{"formula": "LiPdBe2", "sg": "P4/mmm", "xc": "DFT (r2SCAN)", "net magnetic moment μ [μB per atom]": 0.00}
{"formula": "B2 VRu", "case": "+3.6% [001]/[110] shear strain", "xc": "TPSS", "density of states N(E) averaged over approximately E_F ± 0.2 eV [states/eV per atom]": 1.567, "average v_F [10⁵ m/s]": 3.070, "strain energy per atom [meV/atom]": 6.429, "shearing stress [GPa]": 4.144}
{"formula": "Rb₃BiBr₆", "sg": "R-3, #148", "xc": "r2SCAN+rVV10", "V/N [Å3/atom]": 40.7}
{"formula": "Pb₂SnS₃", "sg": "I4/mmm, #139", "xc": "DFT (PBEsol)", "lowest optical phonon frequency at Γ (imaginary shown as negative) [cm-1]": -45.37}
{"formula": "rocksalt strontium telluride", "xc": "DFT (PBE)", "V/N [Å3/atom]": 38.0}
{"formula": "rocksalt cesium chloride", "xc": "DFT (PBE)", "bulk modulus B [GPa]": 12, "measured": "CsCl (CsCl structure, Pm-3m): bulk modulus = 17.3 GPa (300 K)"}
{"formula": "Nb3Ni", "sg": "Pm-3m", "xc": "DFT (PBEsol)", "V/N [Å3/atom]": 15.9}
{"formula": "LiInTe₂O₈", "sg": "C2/c, #15", "case": "ion: Mn4+", "xc": "a hybrid's calculation of manganese's light (HSE06 ΔSCF on r2SCAN+U's structure, scaled to measurement)", "Mn⁴⁺ ²E emission energy [eV]": 1.85}
{"formula": "Cd₂SSe", "sg": "P-4m2, #115", "xc": "DFT (PBEsol)", "elastic modulus C13 [GPa]": 50.37, "elastic modulus C33 [GPa]": 68.50, "elastic modulus C44 [GPa]": 23.50, "Poisson's ratio (Voigt–Reuss–Hill average)": 0.369, "longitudinal sound speed in the polycrystalline material [km/s]": 3.854, "v_t (polycrystal) [km/s]": 1.756}
{"formula": "Pt", "sg": "Fm-3m", "case": "at 20 GPa", "xc": "DFT (PBEsol)", "room-temperature resistivity [micro-ohm cm]": 5.9, "measured": "Pt (Fm-3m) at ambient pressure: resistivity = 10.5 μΩ cm (bulk)"}
{"formula": "W₂SSe₃", "sg": "Pmn2₁, #31", "case": "nanosheet, 2 layers thick", "xc": "r2SCAN+D3(BJ)", "cleavage energy E_cl [J/m²]": 0.48}
{"formula": "LuIr2B2", "sg": "I4/mmm", "xc": "DFT (r2SCAN)", "V/N [Å3/atom]": 13.1}
{"formula": "Ga₃AlP₂As₂", "sg": "R3m, #160", "case": "neutral P interstitial, pure-element reservoirs, 32-atom supercell", "xc": "MS2", "remark": "doubtful: it includes the strain energy of another functional's geometry", "E_f [eV]": 3.21}
{"formula": "AlB2-type hafnium diboride", "xc": "DFT (LDA)", "density of states N(E) averaged over approximately E_F ± 0.2 eV [states/eV per atom]": 0.097}
{"formula": "TiF2", "sg": "Fm-3m", "xc": "DFT (PBE)", "maximum site-projected spin moment [μ_B]": 1.510}
{"formula": "AgMoO2F4", "sg": "P-1", "xc": "r2SCAN+U", "net magnetic moment μ [μB per atom]": 0.00}
{"formula": "c-boron phosphide", "case": "-3% isotropic strain within the (001) plane", "xc": "WC", "strain energy per atom [meV/atom]": 26.16, "average in-plane normal stress (+ tensile, − compressive) [GPa]": -12.34}
{"formula": "Hf2CCl2", "sg": "P-3m1", "xc": "HSE06+D3", "calculated bandgap energy [eV]": 0.00}
{"formula": "LiBePO₄ (lithium beryllium phosphate)", "sg": "I2₁2₁2₁, #24", "xc": "DFT (r2SCAN)", "density ρ [g/cm^3]": 2.99, "decomposition energy ΔE_d (compound minus competing phases) [meV/atom]": 95, "energy of cohesion [eV per atom]": 5.48}
{"formula": "Ca₂Ni₂CN", "sg": "P4/mmm, #123", "xc": "r2SCAN+rVV10", "density ρ [g/cm^3]": 4.06, "energy of cohesion [eV per atom]": 4.84, "density of states at the Fermi energy [per eV per atom]": 0.39}
{"formula": "BaMgCdAs₂", "sg": "P3m1, #156", "xc": "DFT (r2SCAN)", "V/N [Å3/atom]": 27.3}
{"formula": "GdPd", "sg": "Cmcm, #63", "xc": "DFT (r2SCAN)", "net magnetic moment μ [μB per atom]": 3.71}
{"formula": "Bi₂ZnO₃Cl₂", "sg": "Pnma, #62", "xc": "hybrid DFT (HSE06)", "calculated bandgap energy [eV]": 4.98}
{"formula": "ScSbO₃", "sg": "R-3, #148", "xc": "hybrid DFT (HSE06)", "calculated bandgap energy [eV]": 3.99}